[DFT-PBEsol] ZrTi2N2O (I4mm): volume = 10.3 Å³ per atom
[r2SCAN+D4] TeICl (P21/m): volume = 33.2 Å³ per atom
[DFT-PBE] Dy2YO4I (Cmcm): volume = 18.1 Å³ per atom
[DFT-HSE06] HgCd2F6 (P-3m1): volume = 13.6 Å³ per atom
[HSEsol] CsRbAgBr3 (Cmcm): volume = 35.1 Å³ per atom
[r2SCAN+rVV10] TiPdPb (F-43m): volume = 20.3 Å³ per atom
[r2SCAN+rVV10] CdMn2Cl6 (P-31m): volume = 23.3 Å³ per atom
[DFT-r2SCAN] LaIrSi2 (Cmcm): volume = 19.5 Å³ per atom
[PET-OMAD-S (machine-learned potential)] zinc-blende AlAs (F-43m), -1.2% uniaxial strain along [110]: volume = 22.8 Å³ per atom; vs measured: unstrained AlAs (F-43m): volume = 22.67 Å³/atom (diffraction)
[r2SCAN+rVV10] Heusler HfNi2Al: volume = 13.6 Å³ per atom
[DFT-r2SCAN] NbGaGe (Fdd2): volume = 16.3 Å³ per atom
[PET-OMAD-S (machine-learned potential)] BaNi2P2 (I4/mmm): volume = 17.8 Å³ per atom